First-principles data

Tl3La3HfSe8 (R-3m) / r²SCAN+rVV10 / heat of formation: -1.6 eV/atom
1T-HfTe2 (P-3m1) / r²SCAN+D3(BJ) / lattice constant a: 3.972 Å / cell parameter along the c axis: 6.766 Å / density ρ: 7.790 g/cm3 / mean distance to the closest neighbouring atom: 2.881 Å / mean nearest-neighbour (NN) distance of hafnium for a coordination number of 6: 2.881 Å [measured: a = 3.949, c = 6.651 Å (octahedral, metal-rich sample)]
BaCuAs (P63/mmc) / r²SCAN+SOC (remark: The undoped crystal's own electrons and holes change the coefficient by 10 μV/K or more up to 10²⁰ per cm³ at 300 K, up to 10²⁰ at 600 K and up to 10²⁰ at 900 K, and the second set's often at heavier doping and lower temperature too. Those values, of which some even have their sign reversed, hang on the overlap, and on giving electrons and holes the same relaxation time. r2SCAN can close a real gap. HSE06 gives these bands a gap of 0.10 eV) / thermopower S (undoped, a direction, 300 K): 8 μV/K / thermopower S (undoped, a direction, 600 K): 19 μV/K / thermopower S (undoped, a direction, 900 K): 25 μV/K / thermoelectric power of the undoped crystal parallel to the c axis at 300 K: -57 μV/K / thermoelectric power of the undoped crystal parallel to the c axis at 600 K: -86 μV/K / thermoelectric power of the undoped crystal parallel to the c axis at 900 K: -102 μV/K
TcCl3 (C2/m), at 600 K / r²SCAN+rVV10 / median group speed of heat-carrying modes in the direction of best heat conduction: 2.5 km s⁻¹ / median τph (heat carriers, highest-κ direction): 6.6 ps
LuSbO4 (I41/amd), on the lattice of LuVO4 / PBEsol / single-crystal elastic constant C11: 340.9 GPa / single-crystal elastic constant C12: 113.7 GPa / single-crystal elastic constant C13: 174.3 GPa / single-crystal elastic constant C33: 444.3 GPa / single-crystal elastic constant C44: 39.73 GPa
LiAc3Ru2O9 (P-3m1) / r2SCAN / magnitude of ms(Ru) with SOC: 1.10 μB / net spin moment μS from a spin-orbit calculation: 3.99 μB per formula unit
Sr2(CN2)Cl2 (C2/m), interstitial N / r²SCAN with HSE06 band edges / (+/0) charge transition level above the VBM: 2.93 eV / (+/0) charge transition level below the CBM: 2.53 eV / (0/−) charge transition level above the VBM: 3.15 eV / (0/−) charge transition level below the CBM: 2.32 eV / (−/2−) charge transition level above the VBM: 3.97 eV / (−/2−) charge transition level below the CBM: 1.49 eV
Y3CuGe3 (C2/m) / r2SCAN / nearest-neighbour bond length d(Cu–Ge): 2.47 Å / first-neighbor distance r(Ge–Ge): 2.67 Å / nearest-neighbour bond length d(Y–Ge): 2.93 Å
gallium antimonide (P42/mnm) / r2SCAN / total energy per atom referenced to the zinc-blende (B3) structure: 85.81 meV atom⁻¹
Ba2Cu2NiO2Se2 (I4/mmm) / r2SCAN / electronic density of states near the Fermi level (within about 0.2 eV): 0.453 states/eV per atom
NiPt (Cmm2) / r2SCAN / heat of formation: -0.1 eV/atom [measured: NiPt (P4/mmm): formation enthalpy -0.096 eV/atom (298 K, calorimetry)]
Sr4Sc2C (I41/amd), pressure: 3 GPa / r2SCAN / volume strain εV: -11.02 %
Sb2TeSe2 (Pnma) / r²SCAN+rVV10 / V/N: 31 Å³ per atom [measured: Sb2TeSe2 (R3m): volume 28.79 Å³/atom (diffraction)]
spinel cobalt rhodite / r²SCAN+U shifted to the HSE06 gap / refractive index n (λ → ∞): 2.53 / electronic contribution to the dielectric constant: 6.42 / refractive index at a wavelength of 589 nm: 2.72 / direct optical absorption onset E_onset at 1 μm⁻¹: 2.75 eV / calculated onset energy in excess of the band gap Eg: 0.03 eV / direct optical absorption onset E_onset at 10 μm⁻¹: 2.90 eV
Ca2YCu9 (R-3m) / r2SCAN / reflectance at 450 nm: 53 % / reflectance at 550 nm: 62 % / reflectance at 633 nm: 65 % / reflectance at 650 nm: 67 %
NpPd2Ge2 (I4/mmm) / r2SCAN / average Bader charge of Np: 1.57 e / average Bader charge of Pd: -0.58 e / average Bader charge of Ge: -0.21 e
K2CdPbO4 (P2/m) / r2SCAN (remark: without LO-TO splitting) / highest phonon wavenumber at q = 0 (without LO–TO splitting): 475 1/cm
Zn2SiF8 (C2/m) / r2SCAN / mean vibrational wavenumber of the Zn sublattice: 178 1/cm / mean vibrational wavenumber of the Si sublattice: 561 1/cm / mean vibrational wavenumber of the F sublattice: 349 1/cm
Cs2MnGaH6 (P-3m1) / r2SCAN / energy above hull (E_hull): 64 meV atom⁻¹ / E_coh: 2.33 eV/atom / density ρ: 4.19 g/cm3
Ag2ZnSiO4 (Pc) / G0W0 from r²SCAN, with spin-orbit coupling where it matters, averaged at 300 K, over all directions / mean G₀W₀ electron effective mass: 0.349 m0
NaFeUN3 (P21/m) / r2SCAN / heat of formation: -0.8 eV/atom
ZnBe13S15 (P3m1) / r2SCAN / magnetization M: 0.0 μB per atom
ordered BaI1.5Br0.5 (C2/m) / r²SCAN+rVV10 / energy above hull (E_hull): 78 meV atom⁻¹ / E_coh: 3.87 eV/atom / density ρ: 4.35 g/cm3 / formation enthalpy with spin-orbit coupling: -2.142 eV/atom
lanthanum copper oxysulfide (P4/nmm), F substituting for S / r²SCAN with HSE06 band edges / ZPL position for electron capture by a center of charge 0: 1.74 eV / relaxation energy for electron capture in charge state 0: 1.02 eV / average phonon energy for electron capture in charge state 0: 16 meV / lower limit of the Huang-Rhys parameter for electron capture at q = 0: 62.4 / classical nonradiative multiphonon (NMP) barrier for electron capture in charge state 0: 0.13 eV / PL band maximum ħω_max for radiative capture of a CBM electron in charge state 0: 0.72 eV
Ba2ZrF8 (Pnma) / r2SCAN / lattice thermal conductivity along the most conductive direction at 300 K (BTE, r2SCAN): 1.38 W/m·K
TiCuCoAl (F-43m), on the lattice of TiIrCoAl / LDA / electronic density of states near the Fermi level (within about 0.2 eV): 0.912 states/eV per atom / average vF: 2.408 10⁵ m/s / maximum local spin moment: 0.000 μB
indium bismuthide (Fm-3m) / r²SCAN+rVV10 / absorption cross section per unit volume of a small sphere in water from 400 to 700 nm: 7.3 μm²/μm³ / absorption cross section per unit volume of a small sphere in water from 700 to 1350 nm: 2.6 μm²/μm³
Li2TlRhF6 (C2/c) / r2SCAN / m*_DOS (electrons): 2.8 m0 / 300 K effective density of conduction-band states NC: 1.2e+20 per cm³ / energy distance from the lowest conduction band to the next: 0.07 eV / valence-band hole effective mass: 7.3 m0 / mdh*: 10 m0 / valence-band effective DOS at 300 K: 8.1e+20 per cm³
PdSnSe (P213) / r2SCAN / fraction of incident sunlight absorbed by an opaque specimen: 48 % / T_vis of a 10 nm film: 22 % / average interband ε₂ between 800 and 2500 nm: 25
Cu2C5NH4SCl (Pc) / r2SCAN (remark: signs depend on the cell's orientation) / piezoelectric coefficient e31: 0.01 C/m2 / piezoelectric coefficient e32: 0.07 C/m2 / piezoelectric coefficient e33: 0.04 C/m2 / piezoelectric coefficient e35: 0.04 C/m2
Cs2NaRhCl6 (Fm-3m) / r²SCAN+rVV10 / highest-frequency Cl NQR line: 19.4 MHz
wurtzite-derived Zn2PN3 (100)/monoclinic HfZrO4 (10-2) [ferroelectric hafnia (210)] interface / r²SCAN+rVV10 with HSE06 band edges / valence-band edge of the film above that of the substrate: 1.62 eV / conduction-band edge of the film above that of the substrate: 0.11 eV